Computed values

Zr3Mo3C4 [C2] / hybrid DFT (HSE06) / volume 13 Å³ per atom
PdAuBi2 [P-3m1, no. 164], at 2 GPa / hybrid DFT (HSE06) / volume 24 Å³ per atom
La4O4S3 [Amm2, no. 38] / r²SCAN+rVV10 / volume 20 Å³ per atom
SrPtH3 [C2/c, no. 15] / DFT (r2SCAN) / volume 13 Å³ per atom
lithium borocarbide [P63/mmc, no. 194] / DFT (r2SCAN) / volume 8 Å³ per atom
NiAl2 [I4/mmm] / DFT (r2SCAN) / volume 15 Å³ per atom
NaBa3US6 [R-3c, no. 167] / r²SCAN+rVV10 / volume 28 Å³ per atom
UCo2Si2 [Fmmm, no. 69], +3% isotropic strain within the (001) plane / MACE-MPA-0 (machine-learned potential) / volume 15 Å³ per atom
InSn [Pm-3m, no. 221] / DFT (r2SCAN) / volume 27 Å³ per atom
WZn6 [Fm-3m, no. 225] / OFR2 / volume 16 Å³ per atom
RuPd4Pt5 [P4/mmm, no. 123] / DFT (r2SCAN) / volume 15 Å³ per atom
Bi2Pd [C2/m, no. 12] / PET-MAD-S 1.6 (machine-learned potential) / volume 26 Å³ per atom [observed: Bi2Pd (I4/mmm): volume 24.46 Å³/atom (diffraction)]